HSE06 predicts that monoclinic BaZrS3 (barium zirconium sulfide) (space group #9) has a theoretical smallest valence-to-conduction band separation at the same k-point of 1.00 eV and a bandgap calculated with spin–orbit coupling (SOC) of 0.94 eV. Experimentally, BaZrS3 (Pnma) has a band gap of 1.92 eV (single crystal, 295 K, band-to-band photoluminescence). HSE06 + spin-orbit coupling predicts that CB electrons in monoclinic Zr2TiPd4As4 (space group #6) has a Seebeck coefficient at 900 K and a carrier concentration of 1e+18 cm⁻³ of -2 μV/K, a Seebeck coefficient at 900 K and a carrier concentration of 1e+19 cm⁻³ of -2 μV/K, a Seebeck coefficient at 900 K and a carrier concentration of 1e+20 cm⁻³ of -5 μV/K and a Seebeck coefficient at 900 K and a carrier concentration of 1e+21 cm⁻³ of -25 μV/K. r2SCAN+rVV10 gives monoclinic LiTlAgBr3 (space group #11) an electron effective mass of 0.73 m_e. r²SCAN predicts that orthorhombic Sr4GaSi3 (space group #25) has a plasma frequency of 2.2 eV, an rms Fermi velocity √⟨v_F²⟩ of 0.47 ×10⁶ m/s, a DOS at E_F summed over both spin channels of 0.24 per eV per atom, a λ of 0.19, a transport electron-phonon coupling constant of 0.19 and an energy below which phonons contribute 50% of the transport coupling constant λ_tr of 15 meV. r²SCAN predicts that monoclinic Fe2Ni8As (space group #12) has a principal component of the electric field gradient at the iron site of 0.84 ×10²¹ V/m², a η_Q(Fe) of 0.90, a principal component of the electric field gradient at the arsenic site of 1.98 ×10²¹ V/m², a η_Q(As) of 0.50, an As NQCC (absolute value) of 14.9 MHz and a highest ν_NQR(As) of 7.77 MHz. r2SCAN+rVV10 gives monoclinic C13H7F4N (space group #4) a 2p orbital population per F atom (occupied states) of 5.2 and a band center ε_2p − E_VBM of occupied F states of -6.41 eV. MS2 gives MgZrTe2 (space group P63/mmc) (at 2 GPa) an atomic volume of 24.1 Å^3/atom. r²SCAN gives orthorhombic TaNiRuIr (space group #47) a DOS at the Fermi level of 0.55 per eV per atom. HSE06 fit to orders gives orthorhombic MnPoO3 (space group #62) (transition: Néel) a MFA antiferromagnetic ordering temperature T_N by total-energy mapping with the HSE06 hybrid functional of 111 K, a HSE06 Weiss constant from a fit to ordered spin states of -125 K, a HSE06 spin-wave bandwidth from exchange constants fitted to magnetic orderings of 12 meV and a magnon velocity from HSE06 energy mapping of 4.4 km s⁻¹. HSE06 predicts that orthorhombic La2BiCuSe5 (space group #36) has a theoretical E_g of 1.16 eV. r2SCAN with HSE06 band edges predicts that O on S's site in LaS2 (space group Pnma) (site 8d at 0.13 0.57 0.24, in the growth that favours it most) has a formation energy E_f of the defect with charge +2 for a Fermi level at the top of the valence band of 1.94 eV, a formation energy E_f of the defect with charge +1 for a Fermi level at the top of the valence band of 1.21 eV and a formation energy E_f of the defect with charge 0 for a Fermi level at the top of the valence band of 1.31 eV. r2SCAN+U predicts that LiMn2Ti2VO8 (space group P43212) has a density ρ of 4.21 g/cm3 and a ΔE vs. competing phases of 5 meV atom⁻¹. r2SCAN + spin-orbit coupling predicts that VCr2Ru (space group F-43m) has a V orbital moment for magnetization along the a axis of -0.016 Bohr magnetons and a Ru orbital moment for magnetization along the a axis of 0.034 Bohr magnetons. PET-MAD-S 1.6 (machine-learned potential) predicts that rhombohedral BaCu2Al (space group #166) has a min. optical phonon freq. at Γ (imag. as negative) of 51.90 cm⁻¹. r2SCAN+rVV10 gives P-6m2 NbN (10-10) on top of P-1 In4Sn3O12 (001) a shortest distance across the interface of 1.88 Å and an interfacial dipole energy of 0.82 eV. GGA-PBEsol predicts that rhombohedral ordered Cd0.5Zn0.5Se0.5Te0.5 (space group #160) has a density ρ of 5.693 g/cm3, a nearest-neighbor distance averaged over all atoms of 2.585 Å, an a-axis lattice constant of 4.270 Å, a cell parameter along the c axis of 21.30 Å and an average nearest-neighbor distance at the 4-coordinate Cd site of 2.710 Å. r2SCAN+rVV10 predicts that orthorhombic Ba4GaBi8 (space group #25) has a worst-axis resistivity scaling figure of merit ρ_0 × λ of 103 ×10⁻¹⁶ Ω m². r²SCAN predicts that chalcopyrite BeSiAs2 (remark: signs depend on the cell's orientation) has a d14 (SHG) of 27.3 pm/V. r2SCAN+rVV10 gives cubic ordered InSb0.125As0.875 (space group #216) an atomic volume of 28.9 Å^3/atom. r²SCAN predicts that rhombohedral SrCdS2O8 (space group #148) (fixed SrMgS2O8 cell) has a min. optical phonon freq. at Γ (imag. as negative) of 94.38 cm⁻¹, an average high-frequency dielectric constant of 2.889, an isotropically averaged refractive index n(λ → ∞) of 1.700 and a refractive index difference n_e − n_o of -0.011. r2SCAN+U gives the (10-12) surface of Ca2VO3 (space group P-3m1) a H adsorption energy at an anion site of 1.18 eV. r2SCAN+rVV10 predicts that orthorhombic InBF4 (indium(I) tetrafluoroborate) (space group #62) has a shear modulus μ of 5 GPa and a Young's modulus (Y) of 15 GPa. r2SCAN + spin-orbit coupling predicts that AgCuHgSiSe4 (space group I-4) has a spin-orbit split-off energy of 0.12 eV, a magnitude of the valence-band spin splitting of 1 meV, a VB spin-splitting coefficient α of 0.28 eV Å, a conduction-band spin splitting of 1 meV and a coefficient α of the linear-in-k spin splitting in the conduction band of 0.35 eV Å. r²SCAN predicts that cubic Mg2FeH6 (magnesium iron hydride) (space group #225) has a 1D RMS atomic displacement (H, 0 K) of 14.3 pm, a 1D RMS atomic displacement (H, 300 K) of 16.2 pm, a 1D RMS atomic displacement (Mg, 0 K) of 5.8 pm, a 1D RMS atomic displacement (Mg, 300 K) of 9.1 pm, a 1D RMS atomic displacement (Fe, 0 K) of 3.8 pm and a 1D RMS atomic displacement (Fe, 300 K) of 6.3 pm. HSE06 + spin-orbit coupling gives holes in ThCl4 (space group I41/a) a Seebeck coefficient at 300 K and a carrier concentration of 1e+18 cm⁻³ of 491 μV/K, a Seebeck coefficient at 300 K and a carrier concentration of 1e+19 cm⁻³ of 296 μV/K, a Seebeck coefficient at 300 K and a carrier concentration of 1e+20 cm⁻³ of 124 μV/K and a Seebeck coefficient at 300 K and a carrier concentration of 1e+21 cm⁻³ of 40 μV/K. optB88-vdW gives tetragonal Nb3Mo2Ru (space group #123) an atomic volume of 16.5 Å^3/atom. r2SCANh predicts that monoclinic Cs2SnP2Se6 (space group #14) (based on the r²SCAN-rVV10 crystal structure) has a theoretical E_g of 2.77 eV. When it is measured, the band gap is 2.06 eV (monoclinic). r2SCAN+rVV10 predicts that tetragonal ReOF3 (space group #136) has a wavelength of the dip in R(λ) of 470 nm and a dip reflectivity R_dip of 13 %. MS0 predicts that tetragonal IrNiCu (space group #107) (under an applied pressure of 10 GPa) has an atomic volume of 11.4 Å^3/atom. r²SCAN predicts that LaPd4Au (space group Cmmm) has an orbital-resolved DOS at E_F for La 5d (eV⁻¹ per La atom) of 0.25, an orbital-resolved DOS at E_F for La 4f (eV⁻¹ per La atom) of 0.035, an orbital-resolved DOS at E_F for Pd 4d (eV⁻¹ per Pd atom) of 0.44 and an orbital-resolved DOS at E_F for Au 5d (eV⁻¹ per Au atom) of 0.11. r²SCAN predicts that Ni5AlP2 (space group Immm) has an average QTAIM charge of Ni of -0.22 e, an average QTAIM charge of Al of 1.70 e and an average QTAIM charge of P of -0.29 e. r²SCAN predicts that OII-hafnium oxide has a most intense Raman peak of 456 cm⁻¹, an area fraction of the most intense Raman line in per cent of 22, an absolute Raman efficiency of the dominant peak of 90 ×10⁻⁹ per cm per sr, a total Raman scattering efficiency of 410 ×10⁻⁹ per cm per sr and an average high-frequency dielectric constant ε_∞ of 5.32. When HfO2 (phase not stated) is measured, the electronic permittivity is 4 (refractive index squared).